Calculated properties

Ti2NbMn3 in P4/mmm was studied in r2SCAN, where its magnetisation equals 0.26 T and its spin polarisation at Fermi level equals -55 %.

cubic Co7As (cobalt arsenide) in #225 was studied in r2SCAN, where its density equals 9.02 g/cm³, its energy above competing phases equals 143 meV/atom, its cohesive energy equals 4.40 eV/atom and its states at Fermi level equals 0.65 per eV per atom.

tetragonal Mn2Pd9Sb (manganese palladium antimonide) in #123 was studied in r2SCAN, where its electrons per atom (filled shells, Sb 5p) equals 3.0 and its band centre from the Fermi level (filled shells, Sb 5p) equals -4.94 eV.

Within r2SCAN+rVV10, a-In26.4Si5.1W4.7O63.8 (remark: a learned potential made the glass; this method failed its lab check; its conductivities tend to be low) is found to have a Allen-Feldman thermal conductivity (100 K) of 0.389 W/(m K), a Allen-Feldman thermal conductivity (150 K) of 0.501 W/(m K), a Allen-Feldman thermal conductivity (200 K) of 0.576 W/(m K), a Allen-Feldman thermal conductivity (250 K) of 0.627 W/(m K), a Allen-Feldman thermal conductivity (400 K) of 0.708 W/(m K) and a Allen-Feldman thermal conductivity (500 K) of 0.733 W/(m K).

Within r2SCAN, hexagonal AsInOSr in #186 is found to have a bulk over shear modulus of 1.85, a longitudinal sound speed of 4.34 km/s, a transverse sound speed of 2.44 km/s, a mean sound speed of 2.71 km/s, a Debye temperature of 283 K and a minimum lattice thermal conductivity of 0.63 W/(m K).

Within r2SCAN+rVV10 with HSE06 band edges, the VFeSb(110) (F-43m)/zirconia(110) (Fm-3m) interface is found to have a valence offset (film less substrate) of 3.04 eV and a conduction offset (film less substrate) of -0.52 eV.

Within r2SCAN, monoclinic La2PtCu2 intermetallic in #12 is found to have an interband ε2 (3 eV) of 12 and an interband ε2 (5 eV) of 6.3.

Within r2SCAN+rVV10, Pnma YAlO3(001) on Im-3m Mo(110) (remark: this method missed its lab check) is found to have a static permittivity of the film's bulk crystal along the normal of 17.1 and an electronic permittivity of the film's bulk crystal along the normal of 3.94.

Within PBEsol, chalcopyrite-type zinc silicon phosphide is found to have a volume of 18.7 Å³/atom.

monoclinic Tl3Y2USe6 (thallium yttrium uranium selenide) in #12 was studied in r2SCAN+rVV10 shifted to the HSE06 gap, where its refractive index at long wavelengths equals 2.74, its electronic permittivity equals 7.51, its refractive index at 589 nm equals 2.64, its birefringence at long wavelengths equals 0.034, its birefringence at 589 nm equals 0.488 and its onset of direct absorption at 1 per μm equals 1.61 eV.

Within r2SCAN+rVV10, Zn2(O2)F4 in Cm is found to have an electron mass within layers of 3.9 m_e, an electron density of states mass of 6.8 m_e, an effective density of conduction states at 300 K of 4.4e+20 per cm³, a distance to the next conduction band of its spin of 0.33 eV, a hole mass of 9.2 m_e and a hole mass within layers of 6.2 m_e.

Within r2SCAN, monoclinic Pd5Cu2Au4 intermetallic in #12 is found to have a states at the Fermi level per eV per atom of its element (Pd 4d) of 0.68, a states at the Fermi level per eV per atom of its element (Cu 3d) of 0.14 and a states at the Fermi level per eV per atom of its element (Au 5d) of 0.12.

Within r2SCAN, Ag4Au4Se3S in Cm (remark: doubtful: the cell and its end members may not have kept one structure) is found to have an energy of mixing from AgAuS and AgAuSe in the P21/m structure of 3.416 meV/atom.

Within r2SCAN+rVV10, EuAtBr in Pnma is found to have a site moments (Eu) of 6.93 μB and a site moments (At) of -0.04 μB.

The 121Sb Mössbauer spectrum of tetragonal Ni9SnSb2 (nickel tin antimonide) in #123 was studied in r2SCAN, where its isomer shift against InSb (Sb) equals 3.02 mm/s, its quadrupole coupling (Sb) equals -0.17 mm/s, its field gradient Vzz (Sb) equals 0.40 ×10²¹ V/m² and its field gradient's asymmetry (Sb) equals 0.00.

Measurements on unstrained AuIn2 (Fm-3m) find a volume of 22.91 Å³/atom (diffraction). fluorite-type AuIn2 (uniaxially strained by +1.6% along [111]) was studied in r2SCAN, where its volume equals 23.8 Å³/atom.